Computed values

- alpha-MoB2 in P6/mmm: PET-OMAD-S (machine-learned potential) (remark: without LO-TO splitting) highest zone-center phonon 849 cm⁻¹
- rocksalt ScSb in Fm-3m: PET-OMAD-S (machine-learned potential) (remark: without LO-TO splitting) highest zone-center phonon 214 cm⁻¹
- orthorhombic As1 Fe1 Sb1 in Pmn2<sub>1</sub>, biaxially strained by -0.5% in the (001) plane: PET-OMAD-S (machine-learned potential) (remark: without LO-TO splitting) highest zone-center phonon 314 cm⁻¹
- hexagonal C1 N2 Ta1 W2 in P-6m2: DFT-PBEsol (remark: without LO-TO splitting) highest zone-center phonon 701 cm⁻¹
- Heusler HfPd<sub>2</sub>Al, at 4 GPa: DFT-PBEsol (remark: without LO-TO splitting) highest zone-center phonon 253 cm⁻¹
- Al1 As1: DFT-PBEsol (remark: without LO-TO splitting) highest zone-center phonon 353 cm⁻¹; vs observed: highest zone-centre phonon 363 cm⁻¹ (zinc blende, Raman)
- rhombohedral Te2 W1 in R3m: HSE06+D3 (remark: without LO-TO splitting) highest zone-center phonon 259 cm⁻¹
- orthorhombic Ge1 Si2 Sn1 in Pmm2, +2.25% biaxial strain parallel to (001), zero out-of-plane strain: PET-OMAD-S (machine-learned potential) (remark: without LO-TO splitting) highest zone-center phonon 418 cm⁻¹
- alpha-Ti in P6<sub>3</sub>/mmc, biaxially strained by -1.6% in the (0001) plane: MEAM (force field) (remark: without LO-TO splitting) highest zone-center phonon 259 cm⁻¹
- RbNa2BN2 in Immm: DFT-r2SCAN (remark: without LO-TO splitting) highest zone-center phonon 1667 cm⁻¹
- CdZnS2 in P-4m2, +2.4% biaxial strain in the (001) plane: Stillinger-Weber (force field) (remark: without LO-TO splitting) highest zone-center phonon 436 cm⁻¹
- hexagonal C2 W1 Zr1 in P-6m2: DFT-PBEsol (remark: without LO-TO splitting) highest zone-center phonon 746 cm⁻¹